DFT results

crystal, space group, case, method, remark, result, experiment
Gd3ScO (gadolinium scandium oxide), Pm-3m, -, optB86b-vdW+U, not the ground state, total magnetic moment per atom 4.4 μB/atom, -
Na2Mg(CO3)2, R-3, -, "HSE06, Reuss's bound, as under hydrostatic pressure", -, B0 65 GPa, "bulk modulus = 68.6 GPa (single crystal, synchrotron single-crystal XRD in a diamond-anvil cell)"
BaCdAl2Si, Imm2, -, PBEsol, -, lowest zone-center optical phonon frequency (negative if imaginary) 61.68 cm^-1; electron-phonon coupling constant λ 0.316; electron mean free path at 300 K 9.242 nm, -
lithium aluminum nitride, Ia-3, "point defect H_{i}, at the chemical potential limit most favorable to the defect", r²SCAN with HSE06 band edges, further charges may be stable, defect formation energy with EF halfway between the VBM and CBM 1.45 eV, -
KVO2(IO3)2·H2O, P212121, -, r2SCAN, -, elastic modulus c44 8.7 GPa; elastic modulus c55 20.2 GPa; elastic modulus c66 18.5 GPa, -
ML PtTe2/Pt (100) interface, -, -, r²SCAN+rVV10, the sheet didn't stay whole, work per unit area to rigidly separate the interface 2.16 J/m2; interfacial spacing 2.23 Å; work function Φ of the contact 5.80 eV; E_vac(with sheet) − E_vac(without sheet) -1.06 eV, -
Na4YNp3Se8 (sodium yttrium neptunium selenide), R-3m, -, r²SCAN+rVV10 shifted to the HSE06 gap, -, RI at 589 nm (polarization ⊥ c) 3.27; real part of the refractive index for E ∥ c at 589 nm 2.42, -
PdAl4Si, R-3m, -, r2SCAN, -, interband part of Im ε(ω) at a photon energy of 3 eV 21; interband part of Im ε(ω) at a photon energy of 5 eV 6.1, -
P63/mmc RhTe (10-10) on Ia-3 La2O3 (110), -, -, r²SCAN+rVV10, -, minimum interfacial distance 2.23 Å; interface dipole 1.63 eV, -
Sc2Zn3O6, R3m, "Cd substituting for Zn (site 1 of 3), 1 in 9", r2SCAN, -, a 3.345 Å; c-axis lattice parameter 42.03 Å; mean dopant-site bond length (CN = 4) 2.204 Å; per-atom volume change ΔV/V0 1.661 %, -
Mg6Ir3Zn intermetallic, C2/m, -, r2SCAN, -, DOS at the Fermi level 0.43 per eV per atom, -
ScNbW4, F-43m, -, r2SCAN, -, N_3d(EF) of Sc in states/(eV·Sc atom) 0.22; N_4d(EF) of Nb in states/(eV·Nb atom) 0.21; N_5d(EF) of W in states/(eV·W atom) 0.34, -
CsLiSnS2 (cesium lithium tin sulfide), C2/m, -, PBEsol, -, ε(0) 11, -
Sn3Si2Ge2C3, Cm, -, AM05, -, atomic volume 17 Å³/atom, -
Sr3ReO6 (strontium rhenium oxide), I4/m, -, MACE-MPA-0 (machine-learned potential), -, atomic volume 15 Å³/atom, -
BiN3S4Cl4, P-1, -, r²SCAN+rVV10, -, ΔHf -0.2 eV atom⁻¹, -